tetragonal Ti21N23 (P4/mmm, no. 123) by PBEsol => energy of formation -1.8 eV per atom
tetragonal Nb5Ge3 by BEEF-vdW => energy of formation -0.5 eV per atom
Ca3C3Se (P-6m2) by r2SCAN => distance to the next valence band 0.00 eV
Mg2SiSe4 (Fd-3m) by r²SCAN+D3(BJ) => computed band gap 0.6 eV
tetragonal Sc2PtAl8 (P4/mmm, no. 123) by r2SCAN => shear modulus 70.6 GPa, Young's modulus 172 GPa, Poisson ratio 0.22, density 4.40 g/cm³, hydrostatic bulk modulus 103 GPa, universal anisotropy index 0.16
tetragonal HfGeS (P4/nmm, no. 129) by the bands' velocities (r²SCAN, with PBEsol's spin-orbit correction) => plasma energy in r2SCAN, with any correction for spin-orbit coupling 2.65 eV
orthorhombic ZrPtAl (Pnma, no. 62) by r2SCAN => plasma frequency 3.52 eV, rms Fermi velocity 4.07 ×10⁵ m/s, resistivity times mean free path 17.0 ×10⁻¹⁶ Ω m², lowest plasma frequency 2.71 eV, highest plasma frequency 4.65 eV, resistivity times mean free path along best axis 9.81 ×10⁻¹⁶ Ω m²
ScInF4 (C2/c) by r2SCAN => volume 16 Å³ per atom
C9H5AsS2 (P21/c) by r²SCAN+rVV10 => electron mass (along b) 1.0 m_e, electron mass (at 11° from [101]) 8.6 m_e, electron mass (at 13° from [10−1]) 17 m_e
tetragonal FeAuBr4 (P-42c, no. 112) by r²SCAN+U+rVV10 => energy of formation -0.4 eV per atom
monoclinic GeSi17C18(010) (Pm, no. 6), against: Si by HSE06, as a correction to r²SCAN+rVV10 => surface ionisation energy by HSE06 6.25 eV, surface electron affinity by HSE06 3.21 eV
trigonal ZrAu3Zn2 (P-3m1, no. 164) by r2SCAN => states at the Fermi level 0.39 per eV per atom
orthorhombic C7H7BrOS (P212121, no. 19) by r²SCAN+rVV10 => quadrupole coupling size (S) 32.2 MHz, highest NQR line (S) 16.3 MHz, field gradient Vzz (Br) 73.8 ×10²¹ V/m², field gradient's asymmetry (Br) 0.08, quadrupole coupling size (Br) 551 MHz, highest NQR line (Br) 276 MHz
monoclinic N2S3O2 (C2/c, no. 15), pressurized to 4 GPa by rVV10 => volume 14 Å³ per atom
tetragonal Sr2Au3Zn4In (P-4m2, no. 115) by r2SCAN => unscreened plasma energy of free electrons 5.14 eV, least unscreened plasma energy over polarisations 3.24 eV, lowest plasmon 9.89 eV, plasmonic quality −ε1/ε2 at 633 nm 1.0, sunlight absorbed by an opaque piece 28 %, daylight through a 10 nm film 30 %
monoclinic Fe4OF7 (P21, no. 4) by r²SCAN+U => net moment 0.0 μB per atom
L12 CrPt3, under biaxial strain of -1.5% in the (001) plane by BEEF-vdW => density of states within about 0.2 eV of the Fermi level 1.323 states/eV per atom, spin polarisation near the Fermi level 54.44 %, largest spin moment on one atom 2.842 μB, energy relative to the unstrained cell 6.259 meV/atom, mean in-plane stress, positive in tension -4.503 GPa [experimental value: unstrained CrPt3 (Pm-3m): ordered moment = 2.22 μB (for Cr, 300 K, ordered alloy)]
hexagonal RbScO2 (P63/mmc, no. 194), uniaxial [1-100] strain of +2% by MS0 => volume 15 Å³ per atom [experimental value: unstrained RbScO2 (P63/mmc): volume = 14.63 Å³/atom (diffraction)]
Pd (R-3m) by r2SCAN => reflectance (450 nm) 67 %, reflectance (550 nm) 68 %, reflectance (633 nm) 70 %, reflectance (650 nm) 71 %
monoclinic CoPdP2O7 (C2, no. 5) by r²SCAN+U => field gradient Vzz (Co) 9.00 ×10²¹ V/m², field gradient's asymmetry (Co) 0.25, quadrupole coupling size (Co) 91.4 MHz, highest NQR line (Co) 19.5 MHz, field gradient Vzz (P) 5.40 ×10²¹ V/m², field gradient's asymmetry (P) 0.48
monoclinic CuInAl4Se8 (C2, no. 5), calculated at 300 K by r2SCAN => median free path (heat carriers) 130 nm, median speed (heat carriers) 2.3 km/s, median lifetime (heat carriers) 47 ps
calcite-type AlBO3 by Slack's formula on r²SCAN's elastic constants => lattice thermal conductivity at 300 K by Slack's formula 50.4 W/(m K)
W5Mo (C2/m) by r2SCAN => states at Fermi level with spin-orbit coupling 0.36 per eV per atom
TaTiIr10 (Pmmm), 1 + 1 superlattice by LDA (remark: doubtful: it includes the strain energy of another functional's geometry) => energy of formation -0.4 eV per atom